Computed values

Crystal, Space group, Case, Method, Calculated band-gap energy [eV], experiment
NiBa₂F₆, -, "(0001) film, thickness: approx. 9 Å, indexing: ordered cell, substitution: Pb for outermost Ba", PBEsol, 1.65, -
Ga2TeSe, R3m, -1.5% biaxial strain in the (0001) plane, r2SCAN+D3(BJ), 1.01, "GaTe0.5Se0.5 (alloy, monoclinic, C2/m): band gap = 1.8 eV (nanostructure, photoluminescence)"
Ga₄Sb₄P₅As₃, Pmm2, in the Ga₄Al₄P₅As₃ lattice, HSE06, 0.00, -
Al₄Sb₂Te₂Se, Cm, -, HSE06, 2.21, -